| Formula | Space group | System | measured | Functional | Remark | Result |
|---|---|---|---|---|---|---|
| MoCr3Ga2C2 | P3m1, no. 156 | - | - | r2SCAN | - | interband ε2 (0.5 eV) 19; interband ε2 (0.75 eV) 34; interband ε2 (1 eV) 42; interband ε2 (1.25 eV) 40; interband ε2 (1.5 eV) 26; interband ε2 (2 eV) 22 |
| face-centered cubic lead | - | - | shear modulus = 11.26 GPa (single crystal, 0 K, Hill average of ultrasonic pulse-echo single-crystal constants), Young's modulus = 16 GPa, Poisson's ratio = 0.44 (cast), density = 11.3 g/cm³ (cubic close-packed), bulk modulus = 45.8 GPa (cast) | r2SCAN | - | shear modulus 10.6 GPa; Young's modulus 29.5 GPa; Poisson ratio 0.39; density 11 g/cm³; hydrostatic bulk modulus 44.2 GPa; universal anisotropy index 1.8 |
| YSc5N6 | C2/m, no. 12 | - | - | r2SCAN+SOC | The undoped crystal's own electrons and holes change the coefficient by 10 μV/K or more up to 10¹⁹ per cm³ at 600 K and up to 10²⁰ at 900 K, and the second set's often at heavier doping and lower temperature too. Those values, of which some even have their sign reversed, hang on the gap, and on giving electrons and holes the same relaxation time. r2SCAN usually makes a gap too narrow. HSE06 gives these bands a gap of 0.94 eV | undoped Seebeck coefficient (best conducting, 300 K) -293 μV/K; undoped Seebeck coefficient (best conducting, 600 K) -150 μV/K; undoped Seebeck coefficient (best conducting, 900 K) -107 μV/K; undoped Seebeck coefficient (second, 300 K) -287 μV/K; undoped Seebeck coefficient (second, 600 K) -146 μV/K; undoped Seebeck coefficient (second, 900 K) -102 μV/K |
| Ti4WCo | Cmmm | - | - | EAM (force field) | - | bulk modulus 143 GPa |
| C30H36Br2N2O4 | P-1, no. 2 | - | - | r2SCAN+rVV10 | - | energy above hull 159 meV/atom; cohesive energy 4.78 eV/atom; density 1.60 g/cm³ |
| NiCu3 | Cmmm | - | - | r2SCAN | - | mean Bader charge (Ni) -0.05 e; mean Bader charge (Cu) 0.02 e |
| Ni2W(CN)8 | I4/mcm, no. 140 | - | - | r2SCAN | - | theoretical least direct gap 1.18 eV; theoretical band gap with spin-orbit coupling 1.18 eV |
| cubic sodium magnesium fluoride | - | - | - | r2SCAN | - | mean Bader charge (Na) 0.93 e; mean Bader charge (Mg) 1.79 e; mean Bader charge (F) -0.90 e |
| HfSe2I2 | C2/m, no. 12 | - | - | r2SCAN+D3(BJ) | - | lowest optical phonon at the zone centre (negative if imaginary) 46.80 cm⁻¹ |
| Ti4RhIr | C2/m, no. 12 | - | - | r2SCAN | - | states at the Fermi level per eV per atom of its element (Ti 3d) 0.40; states at the Fermi level per eV per atom of its element (Rh 4d) 0.18; states at the Fermi level per eV per atom of its element (Ir 5d) 0.12 |
| lithium hydride | Fm-3m, no. 225 | V_Li, in the growth limit that most favours this defect | - | r2SCAN with HSE06 band edges | - | formation energy with Fermi level at valence band top (charge +1) 0.63 eV; formation energy with Fermi level at valence band top (charge -1) 3.80 eV |
| SrIn2Se4 | Fddd, no. 70 | La_Sr, on the 8a site, fractional coordinates 0.12, 0.12, 0.12 | - | HSE06 | further charges may be stable | transition level above valence band (+1/0) 2.52 eV; transition level below conduction band (+1/0) 0.03 eV |
| La2CdIn5 | I4/mmm | - | - | r2SCAN+rVV10 | - | bulk modulus 59 GPa |
| strontium stannate | C2/c, no. 15 | - | - | r2SCAN | elastically unstable | elastic constant (C44) 51.9 GPa; elastic constant (C55) 44.7 GPa; elastic constant (C66) -17.3 GPa; elastic constant (C15) -8.6 GPa; elastic constant (C25) -15.5 GPa; elastic constant (C35) 7.5 GPa |
| Y3CuO6 | P-1, no. 2 | C_O, chemical potentials from equilibrium with the compound's decomposition products, position 2i, (x, y, z) = (0.15, 0.29, 0.39) | - | r2SCAN with HSE06 band edges | further charges may be stable | formation energy with Fermi level at valence band top (charge +2) 6.14 eV; formation energy with Fermi level at valence band top (charge +1) 7.57 eV |
| BaMoO3(SeO3) | P21/c | (011) surface, ending in O over half a plane of O and O, from the bulk band edges | - | HSE06 | - | surface electron affinity 3.27 eV |